* amorphous In2O3, Ni on In's site, mean over sites: HSE (remark: this method missed its lab check; a learned potential made the glass; often inside a band) Et − EV, vertical transition 0 → -1 2.53 eV, E_CBM − ε_vert(0→-1) -0.38 eV
* V11W2 (R-3m, No. 166): r²SCAN plasma frequency 2.64 eV, root-mean-square Fermi velocity 2.54 ×10⁵ m/s, ρ·λ 20.7 ×10⁻¹⁶ Ω m², minimum plasma frequency 2.42 eV, maximum plasma energy ħω_p 2.74 eV, best-axis ρλ 20.0 ×10⁻¹⁶ Ω m²
* Sm2RuGe2 (C2/m, No. 12): HSE (remark: 4f levels left out) calculated energy gap 0.00 eV
* Mn2Cu (P-1, No. 2): r²SCAN ΔHf -0.06 eV/atom
* PaBC (Cmcm, No. 63): r²SCAN total magnetic moment per atom 0.00 Bohr magnetons per atom
* NiTe (P4/nmm): r2SCAN+rVV10 maximum atomic magnetic moment μ_max 0.48 μB, volume magnetization μ0M 0.00 T, unsigned degree of spin polarisation at EF 0.00 %, energy of the lowest non-ferromagnetic order relative to the ferromagnetic state -9 meV per magnetic atom
* CsAs2S4 (P-1, No. 2): HSE calculated Eg (direct) 2.78 eV, calculated band gap with SOC 2.56 eV
* Ta5Mn4Rh (P4/mmm, No. 123): MACE-MPA-0 (machine-learned potential) second-order elastic constant C44 94.88 GPa, Poisson's ratio (Voigt–Reuss–Hill average) 0.341, vL (polycrystal) 4.969 km s⁻¹, polycrystalline transverse sound velocity 2.444 km s⁻¹, Debye temperature derived from elastic moduli 333.6 K
* Ni3Sb (Pm-3m, No. 221): r²SCAN compression modulus 187 GPa
* La4NS3 (Cmmm, No. 65): r²SCAN wavelength of the dip in R(λ) 540 nm, R at the reflectance dip 7 %
* W4Cr9 (R-3m, No. 166): r²SCAN volume 13.0 A^3/atom
* BaAgMnAlS4 (I-4): HSE total magnetic moment per atom 0.00 Bohr magnetons per atom
* CuAl (001) [C2/m] grown on CuGaO2 (01-12) [R-3m]: r2SCAN+rVV10 (remark: this method failed a lab check: work of separation) work of interfacial separation 1.37 J m-2
* CsCO2N6 (P21/c, No. 14): r2SCAN shifted to the HSE06 gap n∞ 1.70, high-frequency dielectric constant 2.89, n at 589 nm 1.74, optical birefringence (λ → ∞) 0.246, birefringence Δn at 589 nm 0.269, reciprocal dispersive power 27
* stannite Cu2HgGeS4, biaxially strained by +0.5% in the (110) plane: r²SCAN volume 20.0 A^3/atom [lab value: unstrained Cu2HgGeS4 (I-42m): volume 19.84 Å³/atom (diffraction)]
* La2FeTiAsN3 (P4/nmm), j: 0.72, double counting: fixed, bands: pbesol, kelvin: 600: PBEsol+DMFT at 600 K with J = 0.72 eV and a fixed double counting, paramagnetic DMFT gap in the paramagnetic phase 0.0 eV, max. long-lived local moment mz (DMFT, PM phase) 0.94 μB, maximum instantaneous local moment along a single axis (DMFT) 2.03 μB
* Ce6PuMg2 (C2/m, No. 12): r²SCAN volume 27.9 A^3/atom
* Bi2SbTe3 (P-3m1): r2SCAN+rVV10 compression modulus 32 GPa
* RuPt2 (Immm): r²SCAN n(Ru 4d) per atom summed over filled states 7.1, occupied Ru 4d band centre relative to EF -2.95 eV, n(Pt 5d) per atom summed over filled states 8.9, occupied Pt 5d band centre relative to EF -3.91 eV
* EuGe(PO4)2 (C2/m, No. 12): r2SCAN shifted to the HSE06 gap n∞ 1.69, high-frequency dielectric constant 2.84, n at 589 nm 1.71, optical birefringence (λ → ∞) 0.052, birefringence Δn at 589 nm 0.068, reciprocal dispersive power 23
* Y3ZnS (Pnma, No. 62): r2SCAN+rVV10 mean Y Bader volume 20.2 Å³, mean Zn Bader volume 36.7 Å³, mean S Bader volume 26.7 Å³
* MgGe2O5 (C2/c), electrons: HSE06 + SOC Seebeck coefficient S at T = 600 K and doping concentration 1e+18 cm⁻³ -439 μV/K, Seebeck coefficient S at T = 600 K and doping concentration 1e+19 cm⁻³ -246 μV/K, Seebeck coefficient S at T = 600 K and doping concentration 1e+20 cm⁻³ -89 μV/K
* AgCuGa2Se4 (I-4, No. 82), N substitutional on Se: DD-RSH-CAM (0/-) defect level above the top of the valence band 0.99 eV, (0/-) defect level below the bottom of the conduction band 0.83 eV
* MgCr2O4 (Cmcm, No. 63): PBE+D3 isotropic shear modulus 99.6 GPa, Young's modulus (isotropic average) 255 GPa, aggregate Poisson's ratio 0.280, second-order elastic constant C11 347 GPa, second-order elastic constant C12 117 GPa, second-order elastic constant C13 74.7 GPa
* C16H17NO2 (P-1, No. 2): r²SCAN r2SCAN band gap without spin-orbit coupling 3.08 eV
* amorphous Ta52Ga26Zn22 oxide: r2SCAN+rVV10 (remark: a learned potential made the glass) density ρ 6.93 g/cc
* MgZn2SeO6 (C2/c, No. 15): r²SCAN Zn NQCC (absolute value) 9.37 MHz, highest Zn NQR frequency 2.51 MHz, principal component of the electric field gradient at the selenium site -4.68 ×10²¹ V/m², (Vxx − Vyy)/Vzz at the Se site 0.08
* Ta2VGeSi5 (C2, No. 5): PET-OMat-S (machine-learned potential) volume 14.4 A^3/atom
* Ag6BrCl5 (P3m1, No. 156): r2SCAN+rVV10 principal component of the electric field gradient at the bromine site -6.27 ×10²¹ V/m², (Vxx − Vyy)/Vzz at the Br site 0.00, Br NQCC (absolute value) 46.8 MHz, highest Br NQR frequency 23.4 MHz
* CaZn2P2 (0001) [P-3m1] grown on CdS (111)A [F-43m]: r2SCAN+rVV10 work of interfacial separation 0.969 J m-2, shortest nearest-neighbor distance across the interface 2.52 Å, interface dipole Δ 0.621 eV
* LaPd8P2 (C2/m, No. 12): r²SCAN stiffness coefficient c11 198 GPa, stiffness coefficient c12 118 GPa, stiffness coefficient c13 135 GPa, stiffness coefficient c22 208 GPa, stiffness coefficient c23 115 GPa, stiffness coefficient c33 207 GPa
* PbZn3SSe3 (Pmm2, No. 25), +1.5% strain applied along the [010] axis: GLLB-SC calculated energy gap 1.41 eV